DFT results

hybrid DFT (HSE06) predicts that wurtzite cadmium(II) sulfide in P6$_3$mc (at 2 GPa) has a computed band gap of 2.07 eV. Measurements on CdS (P63mc) at ambient pressure find a band gap of 2.41 eV.
DFT-LDA gives rock salt tin antimonide a computed band gap of 0.00 eV. In the lab, SnSb (phase not stated) shows a band gap of 0 eV (a metal, no gap).
DFT (r2SCAN) predicts that SnAu$_2$Gd$_2$ in P4/mbm has a computed band gap of 0.00 eV.
DFT (PBE) predicts that the (110) surface of MnCoCuAl in P4mm (4.2 Å film) (remark: not the ground state) has a computed band gap of 0.00 eV.
DFT (PBE) predicts that MgGeSi$_2$P$_4$ in I$\bar{4}$ has a computed band gap of 0.00 eV.
DFT (r2SCAN) predicts that InN (indium(III) nitride) (remark: doubtful: so small a gap may close between the k-points) has a computed band gap of 0.06 eV. Measurements on it find a band gap of 0.69 eV.
LAK gives breithauptite (nickel monoantimonide) in P6$_3$/mmc a computed band gap of 0.00 eV.
GW (G0W0 from PBEsol) gives rock salt barium monotelluride in Fm$\bar{3}$m a computed band gap of 2.61 eV.
PBE0@PBE gives ordered Hg$_{0.5}$Mg$_{0.5}$S in P3m1 a computed band gap of 2.36 eV.
DFT (r2SCAN) predicts that Zr$_2$YLiO$_6$ in Pmn2$_1$ has a computed band gap of 4.74 eV.
hybrid DFT (HSE06) predicts that LaSeBr in Pnma has a computed band gap of 3.13 eV.
hybrid DFT (HSE06) gives Lu2TeO6 in P42/mnm a computed band gap of 4.70 eV.
HSE06@PBE predicts that ordered Ta$_{1.5}$Nb$_{0.5}$O$_5$ in Pm has a computed band gap of 3.65 eV.
DD-r2SCANH with spin-orbit coupling gives CuAgCs$_2$O$_2$ in C2/m a computed band gap of 3.26 eV.
HSE06@PBE gives zircon-type yttrium orthoarsenate a computed band gap of 5.71 eV.
DFT (PBE) gives WBa$_3$N$_4$ in P$\bar{4}$2$_1$c (no spin) a computed band gap of 1.62 eV.
PBE0@PBE gives zinc-blende GaP in F-43m (-2.25% biaxial strain in the (001) plane, other dimensions held) a computed band gap of 2.70 eV. As measured, unstrained GaP (cubic, F-43m) has a band gap of 2.26 eV (300 K).
hybrid DFT (HSE06) gives AgBr (silver(I) bromide) in F$\bar{4}$3m a computed band gap of 2.43 eV. In experiments on AgBr (Fm-3m), the band gap is 2.8 eV (probably optical gap).
AM05 gives GeSi3 in P3m1 (+0.8% biaxial strain in the (0001) plane) a computed band gap of 0.32 eV.
hybrid DFT (HSE06) gives Sc2In2AlGaN6 in Cm a computed band gap of 2.95 eV.
vdW-DF-cx predicts that antiperovskite Ca3NBi in Pm-3m has a computed band gap of 0.36 eV.
DD-r2SCANH with spin-orbit coupling predicts that VCuK$_2$S$_4$ in Fddd has a computed band gap of 2.87 eV.
hybrid DFT (HSE06) gives AlZn$_2$AgTe$_4$ in I$\bar{4}$2m a computed band gap of 2.01 eV.
r2SCAN+rVV10 predicts that ThLaN$_2$Br in C2/m has a computed band gap of 1.74 eV.
DFT (PBE) gives KYS2 in R-3m (on the lattice of KBiS2) a computed band gap of 2.44 eV. In experiments on KYS2 (R-3m), the band gap is 4.01 eV (doped, band edge in photoluminescence excitation).
LAK gives a two-dimensional crystal of GaSe (gallium(II) selenide) (two layers, turned 180°, Se over Se) a computed band gap of 2.56 eV.
hybrid DFT (HSE06) predicts that MoTiN$_2$ in Imm2 (-2.4% biaxial strain in the (001) plane) (remark: doubtful: the step to a band edge, which was taken from another method's bands, may not hold here) has a computed band gap of 0.39 eV.
r2SCAN+rVV10 gives In$_2$Ge$_3$Se$_2$Cl$_2$ in Cm a computed band gap of 1.05 eV.
LDA (VWN) predicts that γ-MoC in P-6m2 has a computed band gap of 0.00 eV. When MoC (phase not stated) is measured, the band gap is 0 eV (a metal, no gap).
hybrid DFT (HSE06) predicts that CsTaB2O6 in Pmn21 has a computed band gap of 5.00 eV.
LAK predicts that LuTi3N4 in Pm-3m has a computed band gap of 0.00 eV.
hybrid DFT (HSE06) gives hexagonal osmium monoboride a computed band gap of 0.00 eV.